Simulation summary

When magnesium cyanamide (space group R-3m) is calculated with PBEsol, the lowest q = 0 optical phonon frequency ν_opt (minus sign if imaginary) is 257.0 cm-1.

We ran r2SCAN+rVV10 on BaHg (space group Pm-3m) and found that its second-highest principal plasma energy divided by the highest is 1.

We ran r²SCAN on Al2NP (space group P3m1) ((0001) biaxial strain, ε∥ = +2%, ε⊥ = 0) and found that its lowest q = 0 optical phonon frequency ν_opt (minus sign if imaginary) is 160.6 cm-1.

We ran r²SCAN on AuPbSn (space group R3m) and found that its theoretical bandgap is 0.00 eV.

We ran LDA (VWN) on L10 PtZn (space group P4/mmm) and found that its density of states within about 0.2 eV of the Fermi energy is 0.216 states/eV per atom and its mean magnitude of the group velocity on the Fermi surface is 11.41 10⁵ m/s.

We ran PBEsol on Cl incorporated on the O sublattice (site 3 of 3) in KLaTi2O6 (space group P4/mmm) (8.33% Cl substitution) (remark: doubtful: the moment doesn't fit the electron count, so bands are partly filled on this k-mesh) and found that its M_tot per cell is 0.750 μ_B and its maximum spin magnetic moment on a single atom is 0.167 μ_B.

We ran PET-OMAD-S (machine-learned potential) on PtS (space group P42/mmc) (at 7.5 GPa) (remark: without LO-TO splitting) and found that its top zone-centre optical mode is 496 cm-1.

We ran SCAN on cubic lithium antimonide (under 3 GPa pressure) and found that its volume per atom is 16.2 A^3/atom. As measured, Li3Sb (Fm-3m) at ambient pressure has a volume of 17.64 Å³/atom (diffraction).

When a sheet of CdGeI4 (space group Pm) (1L nanosheet) is calculated with MACE-MPA-0+D3(BJ) (machine-learned potential), the cleavage energy is 0.20 J/m^2.

We ran r²SCAN on barium bromoiodide (space group Pnma) and found that its magnetic moment per atom is 0.00 μB/atom.

We ran r2SCAN+rVV10 on K2AgFeI6 (space group C2) and found that its magnetic moment per atom is 0.00 μB/atom.

We ran r²SCAN on AuTl2As (space group Cmcm) and found that its magnetic moment per atom is 0.00 μB/atom.

When barium calcium tungstate (space group Fm-3m) (carriers: both) is calculated with a calculation of masses (PBEsol's bands fitted to HSE06's, with spin-orbit coupling only for holes), the minimum eigenvalue of the electron effective mass tensor at the HSE06 level is 0.84 m0, the maximum eigenvalue of the electron effective mass tensor at the HSE06 level is 0.84 m0, the n-type DOS effective mass md* at the HSE06 level is 2.16 m0, the assured electron DOS mass mde calculated with the HSE06 hybrid functional is 2.16 m0, the HSE06 Fermi surface complexity factor for electrons is 4.1 and the assured electron complexity factor (HSE06) is 4.1.

When cesium tin bromide (space group Pbam) is calculated with r2SCAN+rVV10, the formation energy from the elements is -1.35 eV per atom.

We ran PBEsol on rock-salt barium selenide (space group Fm-3m) ((001) biaxial strain, ε = +1%) and found that its volume per atom is 35.9 A^3/atom. In the lab, unstrained BaSe (Fm-3m) shows a volume of 35.94 Å³/atom (diffraction).

When 6H-silicon carbide (space group P6_3mc) ((11-20) biaxial strain, ε = +1.6%) is calculated with PBEsol, the lowest q = 0 optical phonon frequency ν_opt (minus sign if imaginary) is 137.6 cm-1, the average κL at 300 K is 297.4 W m⁻¹ K⁻¹, the lattice thermal conductivity κ⊥ (normal to c) at 300 K is 339.5 W m⁻¹ K⁻¹, the lattice thermal conductivity parallel to c (300 K) is 213.1 W m⁻¹ K⁻¹ and the mean κ_lat of the monoisotopic crystal at T = 300 K is 330.6 W m⁻¹ K⁻¹. In experiments on unstrained SiC (6H, P63mc), the thermal conductivity is 4.9 W/(cm K), or 490 W/(m K) (300 K), the thermal conductivity is 4.9 W/(cm K), or 490 W/(m K) (in the basal plane, 298 K) and the thermal conductivity is 273 W/(m K) (single crystal, along c, 300 K, semi-insulating).

We ran MACE-MPA-0+D3(BJ) (machine-learned potential) on ordered In0.5Ga0.5Sb0.75As0.25 (space group Cm) ((1,1) superlattice) and found that its isotropic shear modulus μ (Hill approximation) is 22.16 GPa, its aggregate Young's modulus Y (VRH) is 57.95 GPa and its maximum phonon frequency at Γ (simulation cell) is 228.2 cm-1.

When hexagonal diamond Si (space group P63/mmc) (at 2 GPa) is calculated with PBEsol, the lattice parameter along the a axis is 3.797 Å, the c is 6.282 Å, the density is 2.378 g cm⁻³, the average nearest-neighbor distance is 2.331 Å, the minimum first-shell coordination distance d_min of Si is 2.331 Å and the distance from silicon to the furthest atom in its first coordination sphere is 2.348 Å. In the lab, Si (Fd-3m) at ambient pressure shows a density of 2.3 g/cm³ (bulk). In the lab, Si (δ-Si, α-La type, P63/mmc) at ambient pressure shows a = 3.8, c = 6.28 Å (decompressed from β-Si).

We ran HSEsol on rubidium tungstate (space group C2/m) and found that its theoretical bandgap is 6.14 eV.

When zinc-blende indium phosphide (space group F-43m) (-2.4% [111] uniaxial strain) is calculated with GFN1-xTB (tight binding), the volume per atom is 26.4 A^3/atom. In the lab, unstrained InP (F-43m) shows a volume of 25.03 Å³/atom (diffraction).

When AlN doped to 10^16 cm⁻³ with magnesium, grown at 1400 °C in 10^−1 bar of hydrogen with the anion chemical potential a fraction 1 of the way from the anion-poor to the anion-rich limit, and subsequently annealed at 800 °C is calculated with r2SCAN (remark: hydrogen from H2 or its compound with the anion, whichever gives it the lower chemical potential; an upper limit), the log10(compensating charge concentration [cm^-3]) is 12.

When SrCaSn (space group P4/nmm) is calculated with r2SCAN+rVV10, the density is 3.83 g cm⁻³ and the cohesive energy per atom is 3.31 eV per atom.

When Ta3NiSe (space group P4/nmm) is calculated with r2SCAN+rVV10, the monolayer ionization potential is 3.86 eV, the vacuum potential step across an isolated monolayer is 0.00 eV, the theoretical ΔEg (free-standing 1L − bulk) is 0.00 eV, the net magnetic moment per unit area of a freestanding monolayer is 0 μB per nm² and the energy per unit area required to peel a layer from the bulk is 33.2 meV Å⁻².

We ran a learned potential, on a structure that the potential relaxed and DFT didn't on Mo6ReMn (space group R-3m) and found that its mean atomic volume of the structure optimised with a machine-learned potential and not with DFT is 15.08 A^3/atom, its formation energy from a machine-learning potential on its own relaxed structure without DFT relaxation is 0.065 eV per atom and its MLP-predicted formation energy with respect to competing phases for a structure relaxed by the MLP only, without DFT is 70 meV per atom.

When chalcopyrite CuGaTe2 (space group I-42d) is calculated with DD-r2SCANH with spin-orbit coupling, the Eg^dir − Eg (DD-r2SCANH) is 0.00 eV.

We ran PBE on antifluorite potassium oxide and found that its volume per atom is 22.4 A^3/atom. In the lab, it shows a volume of 22.22 Å³/atom (diffraction).

We ran PW91 on HfAl2 (space group I4/mmm) and found that its density of states within about 0.2 eV of the Fermi energy is 0.440 states/eV per atom and its mean magnitude of the group velocity on the Fermi surface is 5.703 10⁵ m/s.

We ran HSE06 on K2MnSbCl (space group P4/nmm) and found that its theoretical bandgap is 1.62 eV.

We ran r²SCAN on NaCo(CO3)2 (space group R3) and found that its volume per atom is 10.1 A^3/atom.

We ran PBE on PbVTe3 (space group Cmcm) and found that its formation energy from the elements is -0.17 eV per atom.

We ran GFN1-xTB (tight binding) on AlGa2P2As (space group Imm2) and found that its bulk modulus B0 is 62 GPa.

We ran r²SCAN on Ti5GeSb2 (space group I4/mcm) and found that its magnetic moment per atom is 0.00 μB/atom.